the RPA on formation and cohesion (on r²SCAN's orbitals) predicts that Ca2SBr2 (R-3m) has a RPA-calculated E_form of -2.36 eV/atom and a RPA atomization energy per atom of 4.00 eV/atom.

the RPA on formation and cohesion (on r²SCAN's orbitals) predicts that Cu3As2 (P-42_1m) has a RPA-calculated E_form of 0.06 eV/atom and a RPA atomization energy per atom of 3.02 eV/atom.

the RPA on formation and cohesion (on r²SCAN's orbitals) gives CaLi2I4 (C2/m) a RPA-calculated E_form of -1.59 eV/atom and a RPA atomization energy per atom of 2.90 eV/atom.

the RPA on formation and cohesion (on r²SCAN's orbitals) predicts that CsCl-type InRh has a RPA-calculated E_form of -0.52 eV/atom and a RPA atomization energy per atom of 4.58 eV/atom.

the RPA on formation and cohesion (on r²SCAN's orbitals) gives BaPo (Fm-3m) a RPA-calculated E_form of -1.89 eV/atom and a RPA atomization energy per atom of 3.91 eV/atom.

the RPA on formation and cohesion (on r²SCAN's orbitals) predicts that Ba5TeS4 (R-3m) has a RPA-calculated E_form of -2.35 eV/atom and a RPA atomization energy per atom of 4.56 eV/atom.

the RPA on formation and cohesion (on r²SCAN's orbitals) gives ScHfPt6 (R-3m) a RPA-calculated E_form of -1.10 eV/atom and a RPA atomization energy per atom of 6.57 eV/atom.

the RPA on formation and cohesion (on r²SCAN's orbitals) predicts that vulcanite CuTe (Pmmn) has a RPA-calculated E_form of -0.10 eV/atom and a RPA atomization energy per atom of 2.83 eV/atom. Measurements on it find a formation enthalpy of -23.6 kJ/mol (powder, 298 K, emf) and a cohesive energy of 578 kJ/mol (heats of formation).

the RPA on formation and cohesion (on r²SCAN's orbitals) predicts that scheelite-type BaWO4 (I41/a) has a RPA-calculated E_form of -2.81 eV/atom and a RPA atomization energy per atom of 6.15 eV/atom. Experiment gives BaWO4 (I41/a) a formation enthalpy of -1634 kJ/mol, or -2.823 eV/atom (tetragonal).